Pt3 Tl1 (P6$_3$/mmc) was studied in r2SCAN, where its calculated bandgap equals 0.0 eV.

Within TPSSh, ordered Sc$_{0.25}$In$_{0.5}$Al$_{0.25}$N (P2/m) is found to have a calculated bandgap of 1.7 eV.

Within LDA, the (110) surface of Ti2CrRh (P4/mmm) (4.2 Å film) is found to have a calculated bandgap of 0.0 eV.

ordered In$_{0.5}$Al$_{0.25}$Ga$_{0.25}$P$_{0.25}$As$_{0.75}$ (Cm) was studied in WC, where its calculated bandgap equals 0.4 eV.

In3Ga4Sb4As3 (R3m) (+3.6% biaxial strain in the (0001) plane, other dimensions held) was studied in HSE06, where its calculated bandgap equals 0.0 eV.

Within vdW-DF2, the (010) Ba4 Ca3 Sr2 surface (C2/m) (slab thickness = 9.3 Å) is found to have a calculated bandgap of 0.0 eV.

Within HSE06, Ca3 N1 Sb1 (P6$_3$/mmc) is found to have a calculated bandgap of 1.2 eV.

Ge1 Sr3 Te4 (Pmn2$_1$) was studied in HSE06, where its calculated bandgap equals 2.2 eV.

Nb1 Si1 Ti2 (P4$_2$/n) was studied in r2SCAN, where its calculated bandgap equals 0.0 eV.

Within r2SCAN, Ag1 Au1 Pd2 (P4/mmm) is found to have a calculated bandgap of 0.0 eV.

HgPuI2 (R3m) was studied in HSE06, where its calculated bandgap equals 0.0 eV.

Within HSE06, Cs3 F6 Rh1 (C2/m) (uniaxial [010] strain of +2%) is found to have a calculated bandgap of 4.7 eV.

Within r2SCAN, Cr1 Hf1 Si1 (Pnma) is found to have a calculated bandgap of 0.0 eV.

As2 Ge1 S5 (P2$_1$/c) was studied in r²SCAN+rVV10, where its calculated bandgap equals 2.4 eV.

C$_{12}$H$_{32}$Br$_2$CuO$_{10}$ (P$\bar{1}$) was studied in HSE06, where its calculated bandgap equals 3.2 eV.

Within HSE06, Cr1 Mn1 P1 (P$\bar{6}$2m) is found to have a calculated bandgap of 0.0 eV.

Within HSE06, Cs2 Sc2 Te6 Zr1 (C2/m) is found to have a calculated bandgap of 1.0 eV.

ordered In$_{0.75}$Ga$_{0.25}$P$_{0.5}$Sb$_{0.5}$ (Pmm2) was studied in optPBE-vdW, where its calculated bandgap equals 0.0 eV.

In2 Se6 Zn3 (R3) was studied in WC, where its calculated bandgap equals 0.8 eV.

When Bi2 Cl9 Cs3 (Pnma) is measured, the optical gap is 3.02 eV (UV-vis absorption). Bi2 Cl9 Cs3 (P321) was studied in N12-SX, where its calculated bandgap equals 4.0 eV.

Within HSE06, Ag2 F6 Te1 (P4$_2$/mnm) is found to have a calculated bandgap of 4.0 eV.

Within HSE06, Ga5 Sc4 Si3 (Cm) is found to have a calculated bandgap of 0.0 eV.

O4 Os1 (I$\bar{4}$2m) (under 1 GPa) was studied in rSCAN, where its calculated bandgap equals 3.5 eV.

Within HSE03, Al6 As1 N2 P3 (P3m1) (lattice fixed to that of Ga$_6$N$_2$P$_3$As) is found to have a calculated bandgap of 0.2 eV.